Simulation summary

With LDA, we obtain for RhGe2 in I4/mcm a volume of 15.2 A^3/atom.

Calculations on ScHfCuZn in F-43m with r2SCAN yield a volume of 17.4 A^3/atom.

Calculations on Mg3BN3 in P4/mmm ((001) in-plane biaxial strain of +3%) with LDA yield a volume of 11.0 A^3/atom. In the lab, unstrained Mg3BN3 (P63/mmc) shows a volume of 12.46 Å³/atom (diffraction).

Calculations on HfRu2B2 in I4/mmm (P = 8 GPa) with r2SCAN+SOC yield a volume of 11.7 A^3/atom.

Calculations on ZnZr4N3 in P63/mmc with r2SCAN yield a volume of 14.1 A^3/atom.

With HSE06, we obtain for Sc3TiIn4 in I4/mmm a volume of 21.6 A^3/atom.

Calculations on La5NiGa2 in Pbam with r2SCAN yield a volume of 29.0 A^3/atom.

Calculations on YBi2 in I4/mcm with r2SCAN+rVV10 yield a volume of 31.2 A^3/atom.

Calculations on WCo3Si5 in I-4m2 with LDA yield a volume of 12.9 A^3/atom.

Calculations on Zn2HfO4 in C2/m with MACE-MPA-0 (machine-learned potential) yield a volume of 13.2 A^3/atom.

Calculations on Co2SbAs in Pmmn with r2SCAN yield a volume of 15.1 A^3/atom.

Calculations on MgIn2Se4 in I-42m with r2SCAN+rVV10 yield a volume of 28.0 A^3/atom.

Calculations on MgZnSe2 in P-4m2 with mBEEF yield a volume of 24.8 A^3/atom.

With r2SCAN, we obtain for Hg4SSe2Te in R3m ((10-10) in-plane biaxial strain of -0.75%) a volume of 30.0 A^3/atom.

With PBEsol, we obtain for Hf2Ti4AuSb in Pm a volume of 17.8 A^3/atom.

Calculations on chalcopyrite AgAlTe2 with r2SCAN+D4 yield a volume of 30.3 A^3/atom. Experimentally, it has a volume of 29.31 Å³/atom (diffraction).

Calculations on Hf2NbSe6 in R-3 with rev-vdW-DF2 yield a volume of 23.8 A^3/atom.

With r2SCAN, we obtain for Ga4AlP5 in R3m (+1.6% biaxial strain in the (0001) plane) a volume of 20.8 A^3/atom.

With r2SCAN, we obtain for Y2IrAg in Fm-3m a volume of 21.5 A^3/atom.

Calculations on LaAg2F6 in C2/m with r2SCAN yield a volume of 14.8 A^3/atom.

With r2SCAN, we obtain for BaBi2O6 in Fddd a volume of 17.4 A^3/atom.

With r2SCAN, we obtain for Sr5C2Te in Imm2 a volume of 38.2 A^3/atom.

Calculations on higher manganese silicide Mn4Si7 (uniaxial strain ε = -0.8% along [001]) with PBEsol yield a volume of 11.5 A^3/atom. When unstrained Mn4Si7 (P-4c2) is measured, the volume is 12.12 Å³/atom (diffraction).

Calculations on WRh3Ir2 in Pmmn with r2SCAN yield a volume of 14.2 A^3/atom.

With r2SCAN+D3(BJ), we obtain for Mo2Se3Te in P-1 (P-1 order with 46% unlike pairs) a volume of 22.2 A^3/atom.

Calculations on Ca5Au2Zn in I4/mcm with r2SCAN yield a volume of 28.5 A^3/atom.

With r2SCAN, we obtain for Rh3Al in P6_3/mmc a volume of 13.7 A^3/atom.

Calculations on La3Y2 in R-3m with r2SCAN yield a volume of 36.3 A^3/atom.

Calculations on TaNbZn4Ga2 in P4/mmm with r2SCAN yield a volume of 14.9 A^3/atom.

With HSE06, we obtain for Ge7Se in Cmcm a volume of 24.0 A^3/atom.

With r2SCAN, we obtain for Fe3Ni8 in C2/m a volume of 10.9 A^3/atom.

Calculations on SrNi2Ge in P6_3/mmc with r2SCAN yield a volume of 19.0 A^3/atom.